First-principles data

According to r2SCAN, YScPtZn (space group F-43m) has a states at the Fermi level per eV per atom of its element (Y 4d) of 0.53, a states at the Fermi level per eV per atom of its element (Sc 3d) of 0.59, a states at the Fermi level per eV per atom of its element (Pt 5d) of 0.19 and a states at the Fermi level per eV per atom of its element (Zn 3d) of 0.009. According to r2SCAN, Sc3Co2In (space group P4/mmm) has a site moments (Co) of 1.42 μB and a site moments (In) of 0.03 μB. At the r²SCAN+rVV10 level, HgCd4Te5 (space group R3m) shows a mean on site force constant (Hg) of 63 N/m, a mean on site force constant (Cd) of 77 N/m and a mean on site force constant (Te) of 103 N/m. At the r²SCAN+rVV10 with HSE06 band edges level, tetragonal HfO2(100) with an OsAl2(101) overlayer, fit 2 shows a valence offset (film less substrate) of 4.00 eV and a conduction offset (film less substrate) of -1.27 eV. According to MS-B86bl, Ti2PtAl3 (space group P6_3/mmc) (under biaxial strain of +1% in the (0001) plane) (remark: doubtful) has a volume of 16.1 Å³/atom. At the r²SCAN+U level, BiFeO3 (space group R3m) shows a log moment slope with log volume of 0.17 and a hydrostatic bulk modulus of 101 GPa. Experiment gives BiFeO3 (R3c) a bulk modulus of 100 GPa (powder, synchrotron XRD in a diamond anvil cell at room temperature). At the r2SCAN level, Cs2HfF6 (space group P-3m1) shows an energy above hull of 0.0 meV/atom, a cohesive energy of 5.16 eV/atom, a density of 5.28 g/cm³ and a formation energy with spin-orbit coupling of -3.717 eV/atom. According to r²SCAN with HSE06 band edges, F on the S site in SrCuInS3 (space group P2_1/m) (crystallographic site 2e at (0.56, 0.25, 0.84), synthesis conditions most favoring the defect) has a formation energy with Fermi level at valence band top (charge +1) of 0.42 eV, a formation energy with Fermi level at valence band top (charge -1) of 3.20 eV, a formation energy with Fermi level at valence band top (charge -2) of 4.88 eV and a formation energy with Fermi level at valence band top (charge -3) of 6.51 eV. At the PET-OMat-S (machine-learned potential) level, Cr3Ge (space group P6_3/mmc) shows a formation energy of 0.04 eV/atom. According to r²SCAN+rVV10, K2Y2ZrSe6 (space group C2/m) has a bulk over shear modulus of 1.54, a longitudinal sound speed of 3.93 km/s, a transverse sound speed of 2.32 km/s, a mean sound speed of 2.57 km/s, a Debye temperature of 247 K and a minimum lattice thermal conductivity of 0.50 W/(m K). At the r2SCAN level, the 151Eu Mössbauer spectrum of Ba2EuCmO6 (space group Fm-3m) shows an isomer shift against EuF3 (Eu) of 4.4 mm/s. At the r²SCAN with HSE06 band edges level, a Ga-on-Al antisite defect in Ga3AlN4 (space group Cm) (Δμ at the growth limit of lowest defect ΔHf) shows a formation energy with Fermi level in mid gap of 0.04 eV. At the r2SCAN level, Ce4Mo4Al7C3 (space group P-1) shows a states at the Fermi level of 0.76 per eV per atom. At the r2SCAN level, Ta2RhB2 (space group P4/mbm) shows a nearest neighbours (B–B) of 1.88 Å, a nearest neighbours (Rh–B) of 2.32 Å and a nearest neighbours (Ta–B) of 2.46 Å. According to LDA, C15H26O3S (space group P1) (at 0.5 GPa) has a hole mass (harmonic mean over directions) of 4.094 m_e. At the r²SCAN+rVV10 level, Cs4In2S5 (space group P-1) shows a gap slope with pressure of 48.8 meV/GPa, a calculated gap slope with log volume of -0.95 eV, a calculated least direct gap slope with log volume of -0.95 eV and a hydrostatic bulk modulus of 19.5 GPa.